Computed values

formula, space group, system, experimental value, functional, remark, volume [Å^3/atom]
NaHf2VF11, C2/m, -, volume 14.25 Å³/atom (diffraction), r2SCAN+U, -, 14
Bi1 Cl6 In2 K1, R3, -, -, r2SCAN+rVV10, -, 31
Ag3 As1 O3, R3c, +0.75% biaxial strain in the (0001) plane, -, PBEsol, -, 14
InP, P42/mnm, -, InP (F-43m): volume 25.41 Å³/atom (diffraction), Vashishta (force field), -, 28
Ga3 Nb1 Zr4, I4/mmm, -, -, SG4, -, 19
Be2 C2 W1, P6_3/mmc, -, -, r2SCAN, -, 8
hexagonal BaTiSe3, -, +2% uniaxial strain along [0001], -, PET-OMAD-S (machine-learned potential), -, 25
MgInAlTe4, I-4, -, -, r2SCAN, -, 34
hexagonal Tb2O3, -, -, Tb2O3 (C2/m): volume 14.19 Å³/atom (diffraction), PBEsol, -, 13
C8H10Li4O13, C2221, -, "volume 9.24 Å³/atom (120 K, diffraction)", r2SCAN+rVV10, -, 9
Br1 F2 I3 Rb2, I4mm, -, -, HISS, -, 35
Ge4 Hf1 Ir2 Ni4 Ti1, I4mm, -, -, SevenNet-0 (machine-learned potential), -, 14
Na1 Sc1 Te2, P6_3/mmc, -, -, HSEsol, -, 29
SrSi0.875Ge0.125O3, C2/c, random solid solution, -, r2SCAN, -, 15
Ho1 Pm2 Rb3 Te6, C2/m, -, -, r2SCAN+rVV10, -, 38
Hf1 Zn6 Zr5, Cmmm, -, -, r2SCAN, -, 18
Fe4 Ga3 Ge1, P4/mmm, -, -, HSE06, doubtful: it relaxed to a cell whose proportions differ from the given one's by over 8%, 13
Al3 B1 Ba2 S8, Pm, -, -, r2SCAN, -, 25
Li2 Nb1 O4 Ta1, Amm2, -, -, r2SCAN+rVV10, -, 9
Np2 Rb3 Se6 Y1, C2/m, -, -, r2SCAN+rVV10, -, 31
Co1 Mo2 Ni1, Pmm2, -, -, PBEsol, -, 13
Ba1 O5 Pt1 Sm2, P4/mbm, -, volume 14.64 Å³/atom (diffraction), r2SCAN, -, 15
Cu2 S1 Se1, P-4m2, -, -, r2SCAN, -, 19
Nb7Co6 μ phase, -, -, -, r2SCAN, -, 14
Cu2 Na1 P1 Se4, I-42m, -, -, r2SCAN, -, 22
Ge1 O3 Ti1, I4/m, -, -, r2SCAN+U+rVV10, -, 14
Cr3 Li2 O8 Sb1, P6_3mc, -, -, r2SCAN+U, -, 10
Ge2OF5, C2/m, -, -, r2SCAN, -, 11
Fe2 Se4 Sr1, I4/m, +2.4% biaxial strain in the (001) plane, -, r2SCAN, doubtful, 26
Ge1 Rb1 Sb1 Se3, P2_1/m, -, -, r2SCAN+rVV10, -, 30
HfSb2, C2/m, -, HfSb2 (Pnnm): volume 24.00 Å³/atom (diffraction), r2SCAN+rVV10, -, 24
Si3 Sn2, Cm, -, -, PBEsol, -, 25